r2SCAN gives an IrSr gate electrode on amorphous ZrO2 (remark: a learned potential made the glass) a workfunction of the detached gate metal of 2.61 eV and an ideal work of separation with unrelaxed surfaces of 2.63 J/m^2.
HSE06 predicts that trigonal OSr3Te2 (P-3m1, #164) has a crystallographic density Dx of 4.981 g cm⁻³, an average nearest-neighbour interatomic distance of 3.042 angstrom, an a-axis lattice constant of 4.324 angstrom, a c lattice constant of 11.00 angstrom and a mean bond length between the Te site and its 6 nearest neighbours of 3.246 angstrom.
r2SCAN predicts that hexagonal Ba3O9Sb2Zn (P63/mmc, #194) has an occupation n_5p per Ba atom of 5.9, an occupied Ba 5p band center relative to the valence band maximum of -10.48 eV, an occupation n_3d per Zn atom of 10, an occupied Zn 3d band center relative to the valence band maximum of -3.95 eV, an occupation n_5s per Sb atom of 0.7 and an occupied Sb 5s band center relative to the valence band maximum of -7.58 eV.
r2SCAN predicts that tetragonal LiNaS (P4/nmm, #129) (T = 600 K) has an upper cut-off frequency enclosing 50% of the integrated spectral thermal conductivity κ(ω) for 100 nm grains of 106 cm⁻¹ and an upper cut-off frequency enclosing 90% of the integrated spectral thermal conductivity κ(ω) for 100 nm grains of 353 cm⁻¹.
r²SCAN+rVV10 gives monoclinic In3Se4 (C2/m, #12) an In 5s partial density of states at the Fermi level per eV per In atom of 0.16, an In 5p partial density of states at the Fermi level per eV per In atom of 0.046 and a Se 4p partial density of states at the Fermi level per eV per Se atom of 0.11.
r2SCAN gives the (103) surface plane of orthorhombic Na3O6SbSr2 (Fddd, #70) a γ_surf of 0.6 J/m^2.
r²SCAN+rVV10 gives the SiO2(100) (P41212)/cubic ThO2(110) interface a minimum distance across the interface d_min of 1.62 angstrom.
r2SCAN gives Zr4AgN2 (Cmcm) a spectral reflectance R(λ) at 450 nm of 45 %, a spectral reflectance R(λ) at 550 nm of 51 %, a spectral reflectance R(λ) at 633 nm of 51 % and a spectral reflectance R(λ) at 650 nm of 51 %.
r²SCAN+rVV10 gives orthorhombic F3OTa (Cmcm, #63) a frequency of the highest phonon mode of 1060 cm⁻¹, a highest LO phonon frequency at Γ of 1060 cm⁻¹, a first moment of the normalized phonon density of states of 323 cm⁻¹, a Debye temperature from the mean lattice vibrational frequency of 620 K, a width of the largest phonon bandgap of 75 cm⁻¹ and an E_ZPE of 60.1 meV/atom.
In experiments on AlCuS2 (I-42d), the highest zone-centre phonon is 446 cm⁻¹ (single crystal, 300 K, Raman scattering). r2SCAN predicts that chalcopyrite AlCuS2 (remark: without LO-TO splitting) has an ω_max(Γ) of 442 cm⁻¹.
r2SCAN predicts that tetragonal CoNiTi2 (P4/mmm, #123) has a bare plasma frequency ωpl of 3.67 eV, a square root of the mean-square Fermi velocity of 2.97 ×10⁵ m/s, a bulk resistivity × electron mean free path of 11.6 ×10⁻¹⁶ Ω m², a minimum plasma energy ħω_p of 3.15 eV, a max. plasma freq. of 4.53 eV and a resistivity scaling figure of merit ρλ for the best axis of 7.61 ×10⁻¹⁶ Ω m².
r2SCAN predicts that monoclinic InSn2Sr2 (C2/m, #12) has a real part of the dielectric function at 633 nm of 7.2 and an ε2 at 633 nm of 19.
r2SCAN predicts that a neutral missing boron atom (VB) in tetragonal BCu2InS4 (I-4, #82) (B-rich) has a ΔEf without atomic relaxation of 2.86 eV.
PET-OMat-S (machine-learned potential) predicts that tetragonal As2Cd (I4122, #98) ((110)-plane biaxial strain: -3%) (remark: without LO-TO splitting) has an ω_max(Γ) of 247 cm⁻¹.
r2SCAN predicts that Cu3S2 (P-421m) has a shear modulus of elasticity of 30.9 GPa, a modulus of elasticity of 84.2 GPa, a Poisson's ratio of 0.36, a crystallographic density Dx of 5.53 g cm⁻³, a K of 101 GPa and a Ranganathan–Ostoja-Starzewski anisotropy index of 0.17.
r2SCAN gives LiAl(CN2)2 (Pbcn) a magnetic moment of 0.0 Bohr magnetons per atom.
r2SCAN predicts that hexagonal FePd3 (P63/mmc, #194) has a spectral reflectance R(λ) at 450 nm of 63 %, a spectral reflectance R(λ) at 550 nm of 67 %, a spectral reflectance R(λ) at 633 nm of 67 % and a spectral reflectance R(λ) at 650 nm of 67 %.
r2SCAN predicts that tetragonal Pt9SbSc2 (P4/mmm, #123) has a small-sphere absorption in water over the 400–700 nm range of 8.3 μm²/μm³ and a small-sphere absorption in water over the 700–1350 nm range of 3.4 μm²/μm³.
HSE06+D3(BJ) predicts that C2F4S2 (P21/c) (remark: doubtful: it relaxed to a cell whose proportions differ from the given one's by over 8%) has a min. optical phonon freq. at Γ (imag. as negative) of 34.19 cm⁻¹.
PBEsol gives tetragonal ordered Ba0.8Sr0.2O (I4/m, #87) (shear strain of +3.38% between the [110] and [001] directions) an ε(0) of 92.
r2SCAN gives fergusonite NbO4Y (C2/c, #15) a magnetic moment of 0.0 Bohr magnetons per atom.
r2SCAN gives trigonal CaMg2N2 (P-3m1, #164) (-1.5% axial strain in the [0001] direction) a mean transverse strain ε_trans of 0.288 %.
r²SCAN+rVV10 predicts that the (10-1) surface of C6H3Li2N3O7 (P21) (ending in H (out of LiH) over H (out of NH), CO (out of LiCO2N), CH, half a plane of O, LiON (out of LiCO2N), C, O, N (out of NH), CON, Li (out of LiH) and O) has an occupied surface-state energy referenced to the valence band top of 0.12 eV, an empty surface state depth below EC of 0.49 eV and a half the trace of the surface stress tensor (tensile positive) of -0.1 N/m.
r2SCAN predicts that BeAl2SiN4 (I-42m) has a mean vibrational wavenumber of the Be sublattice of 550 cm⁻¹, a mean vibrational wavenumber of the Al sublattice of 458 cm⁻¹, a mean vibrational wavenumber of the Si sublattice of 529 cm⁻¹ and a mean vibrational wavenumber of the N sublattice of 649 cm⁻¹.